Computed values

- trigonal Mn<sub>4</sub>Nb<sub>2</sub>O<sub>9</sub> (P-3c1): r2SCAN+U slope of ω(P) for the highest-energy phonon 2.3 cm-1/GPa, Gruneisen parameter of the highest phonon mode 0.47, minimum mode Grüneisen parameter for frequencies at or above 50 cm-1 0.05, bulk modulus of elasticity 154 GPa; vs lab value: bulk modulus 145.9 GPa (powder, high-pressure synchrotron XRD)
- cubic ZrV<sub>2</sub>O<sub>7</sub> (Pa-3): r2SCAN slope of ω(P) for the highest-energy phonon 9.4 cm-1/GPa, Gruneisen parameter of the highest phonon mode 0.69, bulk modulus of elasticity 77 GPa; vs lab value: bulk modulus 17 GPa (high-pressure synchrotron X-ray powder diffraction)